- K₂CuCr₂O₈·2H₂O in P-1, No. 2: r2SCAN+U Néel point 0.58 K, T_MFA 1.7 K, Curie–Weiss temperature -1.6 K
- C₅H₅N₅ in P2₁/c, No. 14: HSE06 computed lowest direct bandgap 5.13 eV, computed band gap with SOC 5.10 eV
- HfPdNiAl intermetallic in P6₃mc, No. 186, neutral nickel monovacancy (VNi), 32-site supercell, all Δμ = 0 relative to the elemental phases: PBEsol ΔE_f 2.1 eV
- SRO(010) [Pnma]/Ga₂AsP(001) [P-4m2] [zincblende (100)] interface: r2SCAN+rVV10 (remark: this method failed a lab check: work of separation) ideal work of separation 2.14 J/m2
- Rb₂NaPuOF₅ in I4mm, No. 107: r2SCAN+U Pu-site μ_spin magnitude (incl. SOC) 3.14 μ_B, total spin magnetic moment with spin-orbit coupling 3.87 μB per formula unit
- calcium bismuth gallium oxide CaBi₂GaO₆ in R3, No. 146: r2SCAN E_above_hull 100 meV per atom, cohesion energy 4.41 eV/atom, theoretical density 7.54 g cm⁻³, SOC-corrected formation energy -1.664 eV/atom
- Sc8MnZn2 in C2/m: r2SCAN elastic stiffness C44 47.3 GPa, elastic stiffness C55 13.9 GPa, elastic stiffness C66 45.6 GPa, elastic stiffness C15 -1.2 GPa, elastic stiffness C25 -1.3 GPa, elastic stiffness C35 3.1 GPa
- V2CoRh9 in P4/mmm: r2SCAN occupation n_3d per V atom 3.7, mean energy of the filled vanadium 3d states measured from the Fermi level -2.40 eV, occupation n_3d per Co atom 7.5, mean energy of the filled cobalt 3d states measured from the Fermi level -3.02 eV, occupation n_4d per Rh atom 8.2, mean energy of the filled rhodium 4d states measured from the Fermi level -3.10 eV
- barium strontium bismuth oxide Ba₂Sr₄Bi₃O₂ in I4/mmm, No. 139, (101) slab, film 9.9 angstroms in thickness: WC (remark: doubtful) workfunction 2.8 eV
- ordered Hf₀.₇₅Zr₀.₂₅S₂ in R-3m, No. 166: HSE06 computed lowest direct bandgap 1.75 eV, computed band gap with SOC 1.69 eV, computed smallest direct gap including spin–orbit coupling (SOC) 1.69 eV
- D022 TiAl₃ in I4/mmm, No. 139, dilute As impurity: r2SCAN (remark: it replaces Al; with a chemical potential of -0.31 eV for the replaced atom) solution energy relative to the elemental solute -0.50 eV
- C₁₂H₉AgN₄O₃ in P-1, No. 2: r2SCAN+rVV10 shifted to the HSE06 gap direct optical absorption onset E_onset at 1 μm⁻¹ 3.53 eV, computed absorption onset energy minus bandgap 0.05 eV, direct optical absorption onset E_onset at 10 μm⁻¹ 4.03 eV, 589 nm absorption coefficient due to k-conserving transitions 0.00 per μm, ideal solar conversion efficiency of a 0.5 micron thick PV cell without phonon-assisted absorption 1.1 %
- MgPd₄Pt₂ intermetallic in C2/m, No. 12: r2SCAN N(E_F) including spin-orbit coupling 1.03 per eV per atom
- scandium zirconium germanide ScZr₂Ge₂ in P4/mbm, No. 127: r2SCAN local magnetic moment on Sc 0.19 μ_B, local magnetic moment on Zr 0.15 μ_B
- lanthanum platinum silicide La₃Pt₃Si₇ in Amm2, No. 38: r2SCAN computed energy band gap 0.0 eV
- silver palladium oxide AgPd₂O₄ in C2/m, No. 12: r2SCAN volume 14 Å³/atom
- K2SrTa2O7 in I4/mmm, at 12 GPa: r2SCAN computed energy band gap 2.7 eV [measured: K2SrTa2O7 (I4/mmm) at ambient pressure: band gap = 3.8 eV (powder, diffuse reflectance)]
- bismuth iridium telluride BiIrTe in P2₁/c, No. 14: r2SCAN+rVV10 occupation n_6s per Bi atom 1.8, mean energy of the filled bismuth 6s states measured from the Fermi level -11.43 eV, occupation n_6p per Bi atom 3.1, mean energy of the filled bismuth 6p states measured from the Fermi level -3.55 eV, occupation n_5d per Ir atom 8.1, mean energy of the filled iridium 5d states measured from the Fermi level -3.12 eV
- CaZn₂Sn intermetallic in Fm-3m, No. 225: r2SCAN volume 21 Å³/atom
- Zr₃NiRhAuAl₃ in P-6, No. 174: r2SCAN ρλ product along the least favorable axis 364 ×10⁻¹⁶ Ω m²
- NaLaCO4 in Pnma: r2SCAN+rVV10 magnetic moment 0.0 Bohr magnetons per atom
- CePtIn in P-62m: r2SCAN avg. Bader charge (Ce) 1.49 e, avg. Bader charge (Pt) -1.61 e, avg. Bader charge (In) 0.11 e
- BaPd₂Bi₂ intermetallic in P2₁/m, No. 11: r2SCAN+rVV10 volume 26 Å³/atom
- calcium indium aluminum sulfide CaInAlS₄ in Cmcm, No. 63, neutral indium-on-aluminum antisite defect (InAl), 28-site supercell, all Δμ = 0 relative to the elemental phases: TM (remark: doubtful: it includes the strain energy of another functional's geometry) ΔE_f 1.3 eV